Computed values

1. AuCe2S4 (C2/m): hybrid DFT (HSE06) largest unsigned sphere-projected magnetic moment among cerium sites 0.97 Bohr magnetons
2. orthorhombic YCuS2 (100) with a cubic CdTe (100) overlayer: r²SCAN+rVV10 with HSE06 band edges band offset VBM(CdTe) − VBM(YCuS2) 0.64 eV, band offset CBM(CdTe) − CBM(YCuS2) -0.72 eV
3. Ta2V3Cu (R-3m): r²SCAN+SOC DOS within ~0.4 eV of E_F 1.097 states/eV per atom
4. amorphous Ge22Sb14Sn5Se59: r²SCAN+rVV10 (remark: a learned potential made the glass; its conductivities tend to be high) minimum thermal conductivity κ_min at 300 K from the Cahill model 0.28 W/m·K, Cahill–Pohl κ_min in the high-temperature limit 0.28 W/m·K, longitudinal wave velocity 2.35 km/s, transverse acoustic velocity 1.25 km/s
5. Cu2Al2SeS3 (C2), electrons: r²SCAN + SOC Seebeck coefficient S at T = 900 K and doping concentration 1e+18 cm⁻³ -546 μV K⁻¹, Seebeck coefficient S at T = 900 K and doping concentration 1e+19 cm⁻³ -354 μV K⁻¹, Seebeck coefficient S at T = 900 K and doping concentration 1e+20 cm⁻³ -197 μV K⁻¹, Seebeck coefficient S at T = 900 K and doping concentration 1e+21 cm⁻³ -87 μV K⁻¹
6. Sn8Ba13Si6As22 (I-42m), Si monovacancy, crystallographic site 4d, (x, y, z) = (0, 0.5, 0.25): r²SCAN+rVV10 with HSE06 band edges (remark: further charges may be stable) ε(+2/+1) − E_v 0.39 eV, E_c − ε(+2/+1) 0.78 eV, ε(+1/−2) − E_v 0.72 eV, E_c − ε(+1/−2) 0.45 eV, ε(−2/−4) − E_v 0.76 eV, E_c − ε(−2/−4) 0.42 eV
7. Tl3RhO3 (P21/m): r²SCAN+rVV10 free-carrier plasma frequency 0.47 eV, root-mean-square Fermi velocity 2.05 ×10⁵ m/s, resistivity–mean free path product (ρλ) 528 ×10⁻¹⁶ Ω m², smallest intraband plasma frequency 0.28 eV, ħω_p (max) 0.69 eV, resistivity × MFP along the best axis 282 ×10⁻¹⁶ Ω m²
8. ordered GaP0.25As0.5Sb0.25 (Pm), Se-for-As substitution (site 1 of 2), substituted fraction x = 1/8: DFT (r2SCAN) (remark: doubtful: the k-mesh, or the interpolation on it, may be too coarse) substitution energy E_sub 0.2 eV
9. Na2Si2O5 (P21/c), at T = 600 K: DFT (r2SCAN) median group velocity of heat-carrying phonons along the direction of lowest thermal conductivity 2.2 km/s, median lifetime of heat-carrying phonons along the direction of lowest thermal conductivity 3.4 ps
10. Mn3MgSe4 (Pmn21): r²SCAN+rVV10 (remark: without LO-TO splitting) maximum zone-center phonon frequency (no LO-TO splitting) 284 cm⁻¹
11. MgPt4Al3 (Pmma): DFT (r2SCAN) mean atomic volume 15 Å3/atom
12. Sc3NSe (Cmcm): DFT (r2SCAN) interband ε_2 at 0.5 eV 26, interband ε_2 at 0.75 eV 14, interband ε_2 at 1 eV 17, interband ε_2 at 1.25 eV 19, interband ε_2 at 1.5 eV 17, interband ε_2 at 2 eV 10
13. RhCa2Sb2 (C2/m): r²SCAN+rVV10 perceptual lightness L* 69, CIE 1976 a* coordinate -4, colour coordinate b* 2, CIELAB chroma C* 5
14. HfNb2CN2 (I4mm): DFT (PBEsol) frequency of the lowest Γ-point optical mode (negative values denote imaginary frequencies) 127.5 cm⁻¹
15. Cu2LiAsS4 (I-42m): DFT (r2SCAN) energy separation ΔE to the next valence band 0.00 eV
16. rocksalt MgS (Fm-3m), Li in an interstitial position, at the chemical potential limit most favorable to the defect: r²SCAN with HSE06 band edges defect formation energy ΔH_D,q (q = +1, E_F = E_V) -1.20 eV, defect formation energy ΔH_D,q (q = 0, E_F = E_V) 2.58 eV
17. Chevrel-phase Mo6ThS8: DFT (r2SCAN) modulus of rigidity 59 GPa, elastic modulus 150 GPa
18. K8CaSc6GeS16 (P2/m), (221) surface: DFT (r2SCAN) surface ionization potential 4.8 eV
19. LaSr4Se5 (I4/mmm): r²SCAN+rVV10 optical absorption per unit volume of a small spherical particle in water between 400 and 700 nm 2.0 μm²/μm³, optical absorption per unit volume of a small spherical particle in water between 700 and 1350 nm 9.9 μm²/μm³
20. MnCoNiLi3O6 (C2): r²SCAN+U separation of the two highest valence bands in the VBM spin channel 0.06 eV
21. Sr12As5N2 (C2/m): r²SCAN+rVV10 bulk modulus 37 GPa
22. C15H26Br2N2Zn (P1): r²SCAN+rVV10 mean atomic volume 9 Å3/atom; vs expt.: volume 9.39 Å³/atom (296 K, diffraction)
23. tetragonal Cu2ZnSiTe4 (001) on top of rhombohedral RbDyO2 (0001): r²SCAN+rVV10 work of interfacial separation 0.25 J m⁻², shortest film–substrate distance 3.78 angstrom, interface dipole potential step ΔV 2.20 eV
24. RuTiRhO6 (P-31c): DFT (r2SCAN) maximum spin moment within an atomic sphere 1.29 Bohr magnetons
25. CrMgNaF6 (P-31c): r²SCAN+U conduction-band effective mass 37.00 m₀
26. Ti2MnCo3 (Cmmm): DFT (r2SCAN) interband ε_2 at 0.5 eV 26, interband ε_2 at 0.75 eV 21, interband ε_2 at 1 eV 18, interband ε_2 at 1.25 eV 15, interband ε_2 at 1.5 eV 19, interband ε_2 at 2 eV 22
27. CrZn2N3 (Cmc21), at T = 600 K: DFT (r2SCAN) third- to second-order force ratio F_3/F_2 in percent at classical thermal displacements 25, percent 4-phonon contribution to τ⁻¹ of heat-carrying phonons 14, off-diagonal contribution to lattice thermal conductivity in percent 3
28. Bi4Ba8OF2 (I4/mmm): r²SCAN+rVV10 shifted to the HSE06 gap refractive index at 589 nm (E ⊥ c) 3.32, n (E ∥ c, λ = 589 nm) 3.36
29. FeAsO (P21/c): DFT (r2SCAN) elastic stiffness constant C11 205 GPa, elastic stiffness constant C12 59.5 GPa, elastic stiffness constant C13 80.4 GPa, elastic stiffness constant C22 179 GPa, elastic stiffness constant C23 50.8 GPa, elastic stiffness constant C33 170 GPa
30. Sr2PdLiAs2 (P-6m2): DFT (r2SCAN) DOS within ~0.2 eV of E_F 0.461 states/eV per atom
31. NaICl (P1): AM05 average electronic part of the relative permittivity 3.720, n_∞ (orientational average) 1.929
32. Ga2Co3CrV2 (Pn-3m): DFT (r2SCAN) mean atomic volume 12 Å3/atom